First-principles data

Q: What does optPBE-vdW give for AlNi5 in Cmmm?
A: The near-Fermi-level density of states (DOS, window half-width ≈ 0.2 eV) is 1.125 states/eV per atom, the spin polarization around the Fermi energy is -39.53 % and the largest local spin magnetic moment μ_spin is 0.254 μ_B.

Q: What does DFT-LDA give for MnCo2Ge in Fm-3m (-1% biaxial strain in the (111) plane)?
A: The near-Fermi-level density of states (DOS, window half-width ≈ 0.2 eV) is 0.315 states/eV per atom, the mean carrier speed at the Fermi energy is 5.112 10⁵ m/s, the spin polarization around the Fermi energy is 93.67 % and the largest local spin magnetic moment μ_spin is 3.218 μ_B.
In experiments on unstrained MnCo2Ge (Fm-3m), the ordered moment is 3.25 μB (for Mn, XMCD).